{"compound": "eta-MgZn2", "space_group": "P63/mmc", "method": "r²SCAN", "phonon contribution to the entropy (T = 50 K) [J/(mol K)]": 9.3, "phonon contribution to the entropy (T = 100 K) [J/(mol K)]": 34.2, "phonon contribution to the entropy (T = 200 K) [J/(mol K)]": 75.6, "phonon contribution to the entropy (T = 298 K) [J/(mol K)]": 103.2, "phonon contribution to the entropy (T = 600 K) [J/(mol K)]": 153.9, "phonon contribution to the entropy (T = 1000 K) [J/(mol K)]": 192.0}
{"compound": "Zr5Te4", "space_group": "I4/m", "experiment": "standard entropy 330 J/(mol K) (298.15 K, adiabatic calorimetry)", "method": "r²SCAN", "phonon contribution to the entropy (T = 50 K) [J/(mol K)]": 36.9, "phonon contribution to the entropy (T = 100 K) [J/(mol K)]": 119.7, "phonon contribution to the entropy (T = 200 K) [J/(mol K)]": 248.4, "phonon contribution to the entropy (T = 298 K) [J/(mol K)]": 332.1, "phonon contribution to the entropy (T = 600 K) [J/(mol K)]": 486.0, "phonon contribution to the entropy (T = 1000 K) [J/(mol K)]": 599.4}
{"compound": "Rb2CuVS4", "space_group": "Fddd", "method": "r2SCAN+rVV10", "phonon contribution to the entropy (T = 50 K) [J/(mol K)]": 43.2, "phonon contribution to the entropy (T = 100 K) [J/(mol K)]": 108.8, "phonon contribution to the entropy (T = 200 K) [J/(mol K)]": 208.0, "phonon contribution to the entropy (T = 298 K) [J/(mol K)]": 277.6, "phonon contribution to the entropy (T = 600 K) [J/(mol K)]": 409.6, "phonon contribution to the entropy (T = 1000 K) [J/(mol K)]": 509.6}
{"compound": "Mn2SiSe4", "space_group": "Pnma", "method": "r²SCAN", "phonon contribution to the entropy (T = 50 K) [J/(mol K)]": 30.8, "phonon contribution to the entropy (T = 100 K) [J/(mol K)]": 91.7, "phonon contribution to the entropy (T = 200 K) [J/(mol K)]": 184.8, "phonon contribution to the entropy (T = 298 K) [J/(mol K)]": 247.8, "phonon contribution to the entropy (T = 600 K) [J/(mol K)]": 364.7, "phonon contribution to the entropy (T = 1000 K) [J/(mol K)]": 452.9}
{"compound": "Er3Al2", "space_group": "P42/mnm", "method": "r²SCAN", "phonon contribution to the entropy (T = 50 K) [J/(mol K)]": 31.0, "phonon contribution to the entropy (T = 100 K) [J/(mol K)]": 79.5, "phonon contribution to the entropy (T = 200 K) [J/(mol K)]": 150.0, "phonon contribution to the entropy (T = 298 K) [J/(mol K)]": 196.5, "phonon contribution to the entropy (T = 600 K) [J/(mol K)]": 281.5, "phonon contribution to the entropy (T = 1000 K) [J/(mol K)]": 344.5}
{"compound": "NaBa3PdO6", "space_group": "R-3c", "method": "r²SCAN", "phonon contribution to the entropy (T = 50 K) [J/(mol K)]": 25, "phonon contribution to the entropy (T = 100 K) [J/(mol K)]": 85, "phonon contribution to the entropy (T = 200 K) [J/(mol K)]": 198, "phonon contribution to the entropy (T = 298 K) [J/(mol K)]": 287, "phonon contribution to the entropy (T = 600 K) [J/(mol K)]": 463, "phonon contribution to the entropy (T = 1000 K) [J/(mol K)]": 600}
{"compound": "YCr2Al20", "space_group": "Fd-3m", "method": "r²SCAN", "phonon contribution to the entropy (T = 50 K) [J/(mol K)]": 28, "phonon contribution to the entropy (T = 100 K) [J/(mol K)]": 136, "phonon contribution to the entropy (T = 200 K) [J/(mol K)]": 382, "phonon contribution to the entropy (T = 298 K) [J/(mol K)]": 575, "phonon contribution to the entropy (T = 600 K) [J/(mol K)]": 950, "phonon contribution to the entropy (T = 1000 K) [J/(mol K)]": 1237}
{"compound": "ordered ZnGeAs0.5P1.5", "space_group": "C2", "method": "r²SCAN", "phonon contribution to the entropy (T = 50 K) [J/(mol K)]": 10.0, "phonon contribution to the entropy (T = 100 K) [J/(mol K)]": 33.6, "phonon contribution to the entropy (T = 200 K) [J/(mol K)]": 78.0, "phonon contribution to the entropy (T = 298 K) [J/(mol K)]": 111.2, "phonon contribution to the entropy (T = 600 K) [J/(mol K)]": 176.8, "phonon contribution to the entropy (T = 1000 K) [J/(mol K)]": 226.8}
{"compound": "hydronium nitrate ((H3O)NO3)", "space_group": "Pna2_1", "method": "r2SCAN+rVV10", "phonon contribution to the entropy (T = 50 K) [J/(mol K)]": 11.2, "phonon contribution to the entropy (T = 100 K) [J/(mol K)]": 35.2, "phonon contribution to the entropy (T = 200 K) [J/(mol K)]": 75.2, "phonon contribution to the entropy (T = 298 K) [J/(mol K)]": 106.4, "phonon contribution to the entropy (T = 600 K) [J/(mol K)]": 184.0, "phonon contribution to the entropy (T = 1000 K) [J/(mol K)]": 260.0}
{"compound": "BaYSi4N7", "space_group": "P63mc", "method": "r²SCAN", "phonon contribution to the entropy (T = 50 K) [J/(mol K)]": 8, "phonon contribution to the entropy (T = 100 K) [J/(mol K)]": 36, "phonon contribution to the entropy (T = 200 K) [J/(mol K)]": 109, "phonon contribution to the entropy (T = 298 K) [J/(mol K)]": 179, "phonon contribution to the entropy (T = 600 K) [J/(mol K)]": 351, "phonon contribution to the entropy (T = 1000 K) [J/(mol K)]": 502}
{"compound": "Cd4Be3Si3O12Te", "space_group": "P-43n", "method": "r²SCAN", "phonon contribution to the entropy (T = 50 K) [J/(mol K)]": 44, "phonon contribution to the entropy (T = 100 K) [J/(mol K)]": 129, "phonon contribution to the entropy (T = 200 K) [J/(mol K)]": 290, "phonon contribution to the entropy (T = 298 K) [J/(mol K)]": 426, "phonon contribution to the entropy (T = 600 K) [J/(mol K)]": 741, "phonon contribution to the entropy (T = 1000 K) [J/(mol K)]": 1010}
{"compound": "SrLa2O4", "space_group": "Fd-3m", "method": "r²SCAN", "phonon contribution to the entropy (T = 50 K) [J/(mol K)]": 17.5, "phonon contribution to the entropy (T = 100 K) [J/(mol K)]": 56.0, "phonon contribution to the entropy (T = 200 K) [J/(mol K)]": 131.6, "phonon contribution to the entropy (T = 298 K) [J/(mol K)]": 189.0, "phonon contribution to the entropy (T = 600 K) [J/(mol K)]": 302.4, "phonon contribution to the entropy (T = 1000 K) [J/(mol K)]": 389.9}
{"compound": "Cd3AsI2Br", "space_group": "Pm", "method": "r2SCAN+rVV10", "phonon contribution to the entropy (T = 50 K) [J/(mol K)]": 97.3, "phonon contribution to the entropy (T = 100 K) [J/(mol K)]": 182.7, "phonon contribution to the entropy (T = 200 K) [J/(mol K)]": 290.5, "phonon contribution to the entropy (T = 298 K) [J/(mol K)]": 357.7, "phonon contribution to the entropy (T = 600 K) [J/(mol K)]": 478.1, "phonon contribution to the entropy (T = 1000 K) [J/(mol K)]": 567.0}
{"compound": "Ta3Cr3N", "space_group": "Fd-3m", "method": "r²SCAN", "phonon contribution to the entropy (T = 50 K) [J/(mol K)]": 11.2, "phonon contribution to the entropy (T = 100 K) [J/(mol K)]": 50.4, "phonon contribution to the entropy (T = 200 K) [J/(mol K)]": 127.4, "phonon contribution to the entropy (T = 298 K) [J/(mol K)]": 184.8, "phonon contribution to the entropy (T = 600 K) [J/(mol K)]": 297.5, "phonon contribution to the entropy (T = 1000 K) [J/(mol K)]": 385.0}
{"compound": "Y2Mo4O15", "space_group": "P2_1/c", "method": "r²SCAN", "phonon contribution to the entropy (T = 50 K) [J/(mol K)]": 44, "phonon contribution to the entropy (T = 100 K) [J/(mol K)]": 136, "phonon contribution to the entropy (T = 200 K) [J/(mol K)]": 317, "phonon contribution to the entropy (T = 298 K) [J/(mol K)]": 460, "phonon contribution to the entropy (T = 600 K) [J/(mol K)]": 764, "phonon contribution to the entropy (T = 1000 K) [J/(mol K)]": 1014}
{"compound": "Cs4CdNi3F12", "space_group": "R-3m", "method": "r2SCAN+U", "phonon contribution to the entropy (T = 50 K) [J/(mol K)]": 74, "phonon contribution to the entropy (T = 100 K) [J/(mol K)]": 212, "phonon contribution to the entropy (T = 200 K) [J/(mol K)]": 448, "phonon contribution to the entropy (T = 298 K) [J/(mol K)]": 620, "phonon contribution to the entropy (T = 600 K) [J/(mol K)]": 948, "phonon contribution to the entropy (T = 1000 K) [J/(mol K)]": 1198}